At the r2SCAN+rVV10 with HSE06 band edges level, disilicon dinitride oxide (110) grown on Ba2PCl (0001), fit 2 shows a valence band offset (Si2N2O relative to Ba2PCl) of -2.73 eV and a conduction band offset (Si2N2O relative to Ba2PCl) of 2.10 eV.

At the r2SCAN+U level, cobalt chromite spinel (at T = 600 K) shows a heat-carrier mean free path (median) of 78 nm, a median vg (heat carriers) of 4.0 km s⁻¹ and a median heat-carrier lifetime of 16 ps.

According to r2SCAN meta-GGA, Sn2CuLi2 (No. 141) has an electronic density of states at the Fermi level N(EF) of 0.26 per eV per atom.

At the r2SCAN with HSE06 band edges level, an Al-on-Zr substitution in ZrY2CaO6 (No. 146) (in the growth regime where the defect forms most readily) (remark: further charges may be stable) shows an E_form (EF at midgap) of 0.78 eV.

At the r2SCAN with HSE06 band edges level, P on Si's site in Ca4SiN4 (P21/c) (in the growth that favours it most) shows a formation energy (charge +1, Fermi level at VBM) of -1.93 eV.

At the r2SCAN meta-GGA level, Al3CuNi2Zr3 (No. 189) shows a Zr 4d projected DOS at the Fermi level (states/eV per Zr atom) of 0.71, a Ni 3d projected DOS at the Fermi level (states/eV per Ni atom) of 0.42, a Cu 3d projected DOS at the Fermi level (states/eV per Cu atom) of 0.079 and an Al 3p projected DOS at the Fermi level (states/eV per Al atom) of 0.20.

According to r2SCAN meta-GGA, LaNiSb2 (P4/nmm) (-0.5% biaxial strain in the (110) plane) has an average volume per atom of 25 Å³/atom.

At the r2SCAN+rVV10 with HSE06 band edges level, a Ho-on-In substitution in In2ZnTeSe3 (No. 1) (1a site (0.26, 0.77, 0.51), most favorable growth conditions for the defect) shows an E_form (EF at midgap) of 1.47 eV.

According to r2SCAN+rVV10, ScMgRbSe3 (No. 11) has a Vzz at the Rb nucleus of -1.77 ×10²¹ V/m², an asymmetry parameter of the electric field gradient at Rb of 0.94, an absolute value of the nuclear quadrupole coupling constant of rubidium of 5.72 MHz, a Rb NQR frequency ν_NQR (highest line) of 3.26 MHz, a Vzz at the Mg nucleus of 0.82 ×10²¹ V/m² and an asymmetry parameter of the electric field gradient at Mg of 0.86.

According to r2SCAN+rVV10, strontium oxychloride (No. 186) has a Vzz at the O nucleus of 0.53 ×10²¹ V/m², an asymmetry parameter of the electric field gradient at O of 0.00, an absolute value of the nuclear quadrupole coupling constant of oxygen of 0.330 MHz and an O NQR frequency ν_NQR (highest line) of 0.099 MHz.

At the r2SCAN meta-GGA level, U4Os7Ge6 (Im-3m) shows a site-projected magnetic moment of U of 1.82 μB.

At the anisotropic Eliashberg theory in r2SCAN level, In4AgCa (No. 63) shows an anisotropic Migdal–Eliashberg critical temperature Tc calculated with r²SCAN of 0.5 K.

According to r2SCAN + SOC, n-type conduction in tungstenite (tungsten disulphide) (No. 194) (remark: The undoped crystal's own electrons and holes change the coefficient by 10 μV/K or more up to 10¹⁸ per cm³ at 900 K, and the second set's often at heavier doping and lower temperature too. Those values hang on the gap, and on giving electrons and holes the same relaxation time. r2SCAN usually makes a gap too narrow. HSE06 gives these bands a gap of 1.51 eV) has a 600 K Seebeck coefficient when doped to 1e+18 carriers per cubic centimeter of -684 uV/K, a 600 K Seebeck coefficient when doped to 1e+19 carriers per cubic centimeter of -486 uV/K, a 600 K Seebeck coefficient when doped to 1e+20 carriers per cubic centimeter of -293 uV/K and a 600 K Seebeck coefficient when doped to 1e+21 carriers per cubic centimeter of -129 uV/K.

At the r2SCAN meta-GGA level, In4AgIr (No. 140) shows an Ir 5d electron count per atom (filled states) of 8.2, a centroid of the occupied Ir 5d PDOS (EF = 0) of -2.52 eV, an Ag 4d electron count per atom (filled states) of 9.7, a centroid of the occupied Ag 4d PDOS (EF = 0) of -5.39 eV, an In 5s electron count per atom (filled states) of 1.2 and a centroid of the occupied In 5s PDOS (EF = 0) of -5.49 eV.

At the DFT (PBEsol) level, AlBaGeH (No. 156) (ε_[0001] = +1%, uniaxial) (remark: doubtful) shows a mean high-frequency relative permittivity of 15.18 and a directionally averaged long-wavelength refractive index of 3.897.

At the r2SCAN+rVV10 level, Ba2N2Se (No. 15) shows a magnetization M of 0.0 μB/atom.

According to DFT (PBEsol), Rh2Zr2AsP (No. 115) has a directionally averaged hole effective mass (harmonic mean) of 0.376 m_0, a modulus of rigidity (Hill average) of 62.75 GPa, a Young's modulus (Voigt–Reuss–Hill average) of 167.5 GPa, an elastic tensor component C11 of 259.9 GPa and an elastic tensor component C12 of 110.2 GPa.

At the r2SCAN meta-GGA level, TaAs2 (P6222) shows an enthalpy of formation of -0.1 eV atom⁻¹.

At the r2SCAN+rVV10 level, the (10-1) surface of Ag2BaGeSeS3 (No. 1) (half a layer of Ba termination above S, from the bulk band edges) shows a surface EA of 2.2 eV.

At the r2SCAN + SOC level, Co2VYSb2 (No. 31) shows a spin-orbit-induced spin splitting in the valence band of 2 meV, a SOC-induced conduction-band spin splitting of 9 meV and a linear spin-splitting coefficient of the conduction band of 0.15 eV Å.

At the HSE06 hybrid DFT level, VPdSrO5 (No. 2) shows a calculated energy band gap of 1.8 eV.

According to r2SCAN meta-GGA, the (001) surface of W10O29 (P2/m) (ending in O over O, WO, O, O, W, O and O) has a vertical relaxation of surface oxygen (negative towards the centre of the slab) of -0.03 angstrom.

As measured, HfBaN2 (P4/nmm) has a smallest direct gap of 2.18 eV (298 K, diffuse reflectance). At the M05-2X level, HfBaN2 (No. 122) shows a calculated minimum direct band gap of 5.689 eV.

According to r2SCAN+rVV10, La2IBr5 (No. 6) has a dNN(La–Br) of 3.07 angstrom and a dNN(La–I) of 3.30 angstrom.

At the r2SCAN+rVV10 level, Zn3TeSe2 (Cc) shows a cv at 298 K of 0.296 J g⁻¹ K⁻¹.

At the r2SCAN meta-GGA level, InAu2Pd5 (No. 139) shows a highest phonon energy ħω_max of 25 meV.

According to DFT (PBEsol), GaAl2InAsPSb2 (No. 1) (m/n superlattice, m = 1, n = 1) (remark: doubtful) has a CBM effective mass of 0.07 m_0.

According to r2SCAN meta-GGA, the (100) surface of Zr3Sb (No. 82) (ZrSb termination above Zr) has an isotropic part of the surface stress tensor (positive for tension) of 2.1 N/m.

According to r2SCAN meta-GGA, RuCrVSi (No. 216) has a normalized volume derivative of the magnetic moment, (V/M)(dM/dV) of 2.87 and a bulk modulus of 231 GPa.

At the r2SCAN+rVV10 level, Cs2AgU2S6 (C2/m) shows an effective density of states for holes at T = 300 K of 4.9e+19 cm^-3, an energy separation to the next valence band of the same spin of 0.60 eV and a separation of the valence-band edges of the two spin channels of 1.11 eV.

According to r2SCAN meta-GGA, a neutral La vacancy in Pt6La4CaNaAs6 (No. 164) (under lanthanum-rich conditions) has a defect formation enthalpy ΔHf of 5.5 eV.

At the r2SCAN meta-GGA level, YMg2Al5 (I4/mmm) shows a L* of 87, a CIELAB a* (+ red, − green) of -2, a color parameter b* of -1 and a chroma (C*ab) of 2.